Calculated properties

## BaTm2Se4 (space group Pnma)
r2SCAN meta-GGA results
density: 6.66 g cm⁻³
ΔE vs. competing phases: -58 meV per atom

## gamma-trisilicon tetranitride (space group Fd-3m), v_Si, site 16d at 0.5 0.5 0.5
r2SCAN with HSE06 band edges results
unpaired electron count at charge -2: 2
unpaired electron count at charge -3: 1
unpaired electron count at charge -4: 0.00

## Mg5Ag4 (space group I4/mmm)
r2SCAN meta-GGA results
principal EFG component Vzz at the Ag site: -2.64 ×10²¹ V/m²
electric field gradient asymmetry η at the silver nucleus: 0.23

## Ca2RhAgN (space group P4/mmm), neutral Ag_Rh, 30-atom cell
PBEsol+DMFT results
maximum dynamically screened moment of a d shell in the paramagnetic state: 0.118 Bohr magnetons
largest equal-time local magnetic moment of any d shell: 1.185 Bohr magnetons

## Y12SnSi4S28 (space group P1)
r2SCAN meta-GGA results
centre of gravity of the occupied S 3p states with respect to the top of the valence band: -2.29 eV

## Hf3Co2NiGa3 (space group P-62m)
r2SCAN meta-GGA results
Néel temperature: 274 K
T_ord (mean field): 405 K

## AlCoF6 (space group R-3)
HLE17 results
net magnetization: 0.50 Bohr magnetons per atom

## Eu2Te4O11 (space group C2/c)
r2SCAN meta-GGA results
spin splitting between the valence band edges: 0.09 eV
onset of opposite-spin states above the bottom of the conduction band: 3.44 eV

## Cu2FeSiSe4(110) (space group I-42m), FeSiSe2 termination above Se, from the bulk band edges
r2SCAN meta-GGA results
E_vac − E_VBM: 5.33 eV

## Ga2AlAsTe3 (space group Cm)
r2SCAN+rVV10 results
ΔE(VB1–VB2): 0.66 eV

## AlHf4S8 (space group F-43m)
r2SCAN meta-GGA results
remark: metallic, and in good metals electrons carry most of the heat
bulk-to-shear modulus ratio: 2.15
longitudinal wave velocity: 4.42 km s⁻¹
sound velocity vT (shear mode): 2.37 km s⁻¹
average acoustic velocity: 2.65 km s⁻¹
ΘD: 286 K
κ_min: 0.67 W/m·K

## defect chalcopyrite cadmium indium telluride
r2SCAN with spin–orbit coupling results
thermoelectric power of the undoped crystal parallel to the a axis at 600 K: -602 μV/K
thermoelectric power of the undoped crystal parallel to the a axis at 900 K: -386 μV/K
intrinsic Scc(600 K): -473 μV/K
intrinsic Scc(900 K): -198 μV/K

## Nb12RuAu3 (space group Pmmm)
r2SCAN meta-GGA results
formation enthalpy: -0.16 eV atom⁻¹

## Co4Ga (space group I4/m)
r2SCAN with spin–orbit coupling results
m_orb(Co) for M ∥ c: 0.067 Bohr magnetons
orbital moment per Co atom (M ∥ a): 0.065 Bohr magnetons

## CsRbZnSn (space group P21/m)
r2SCAN meta-GGA results
formation energy relative to the convex hull: 0.0 meV per atom
atomization energy per atom: 1.79 eV atom⁻¹
density: 4.02 g cm⁻³
formation energy E_f calculated with spin–orbit coupling (SOC): -0.250 eV atom⁻¹

## Ba2Pt3O8 (space group C2/m), hole transport
HSE06 with spin–orbit coupling results
maximum PF/τ at 300 K: 6.8 ×10¹⁰ W/(m K² s)
maximum PF/τ at 600 K: 15 ×10¹⁰ W/(m K² s)
maximum PF/τ at 900 K: 18 ×10¹⁰ W/(m K² s)

## Ag5BS4 (space group Pmmn)
r2SCAN meta-GGA results
interband contribution to ε2 at 3 eV: 5.1
interband contribution to ε2 at 5 eV: 7.1

## Sc6Ru7Al16(100) (space group Fm-3m), 4 Al termination above 4 Al and Sc
r2SCAN meta-GGA results
work function Φ: 3.75 eV

## Th2Zn2Te (space group R-3m)
r2SCAN+rVV10 results
plasma frequency along the a axis: 1.73 eV
b-axis plasma frequency: 1.73 eV
ħω_p,c: 2.10 eV
plasma frequency maximized over polarization directions: 2.10 eV

## double perovskite Ba2CdWO6 (space group Fm-3m)
DFT (PBEsol) results
bulk modulus: 134 GPa

## MgZnO2 (space group P4/mmm), at 5 GPa
DD-r2SCANH results
theoretical Eg: 4.73 eV
expt.: MgZnO2 (alloy, P63mc): band gap 4.5 eV (film)

## elpasolite Rb2NaScF6(210)
r2SCAN meta-GGA results
specific surface energy: 0.52 J/m^2

## Ba2Te2SeS (space group P1), -2.4% biaxial strain in the (001) plane
r2SCAN meta-GGA results
remark: doubtful
energy relative to the unstrained structure: 7.420 meV per atom

## LaGaSe2 (space group P21/m)
r2SCAN meta-GGA results
remark: without LO-TO splitting
highest Γ-point phonon frequency: 227 cm^-1

## Bi3Se4 (space group C2/m)
r2SCAN+rVV10 results
real relative permittivity (n² − k²) at 633 nm: 17
imaginary part of the dielectric constant at a wavelength of 633 nm: 12

## Ta2NiSe7 (space group C2/m)
HSE06 with spin–orbit coupling results
intrinsic conductivity normalised by the relaxation time τ at 300 K: 18 ×10¹⁸ per Ω m s
intrinsic conductivity normalised by the relaxation time τ at 600 K: 19 ×10¹⁸ per Ω m s
intrinsic conductivity normalised by the relaxation time τ at 900 K: 21 ×10¹⁸ per Ω m s

## AgTeO3 (space group P21/c)
r2SCAN meta-GGA results
effective mass of electrons: 2.30 m₀

## Cs3SrNi2F9 (space group P-3m1)
r2SCAN+U results
valence-band separation Ev1 − Ev2 within the VBM spin channel: 0.00 eV

## TaW2Ga (space group Ama2)
SCAN results
mean density of states in a window of roughly ±0.2 eV centred on EF: 0.386 states/eV per atom

## LiAlMo2O8 (space group P-1)
r2SCAN meta-GGA results
electronic dielectric constant: 3.44
ionic contribution to the dielectric constant: 5.51
refractive index: 1.85
birefringence Δn: 0.041
normal-incidence reflectance below the band gap: 0.089
high-frequency polarizability α∞: 16.0 Å³ per formula unit

## Zn3MoN4 (space group I-42m)
HSE06 hybrid DFT results
net magnetization: 0.00 Bohr magnetons per atom

## Zr3TiO8 (space group I-42m), Al_Zr, site 4d at 0 0.5 0.25, in the growth that favours it most
r2SCAN with HSE06 band edges results
remark: further charges may be stable
formation energy in the +2 charge state with the Fermi level at the valence band maximum: 0.00 eV
formation energy in the +1 charge state with the Fermi level at the valence band maximum: 0.98 eV
formation energy in the -1 charge state with the Fermi level at the valence band maximum: 2.93 eV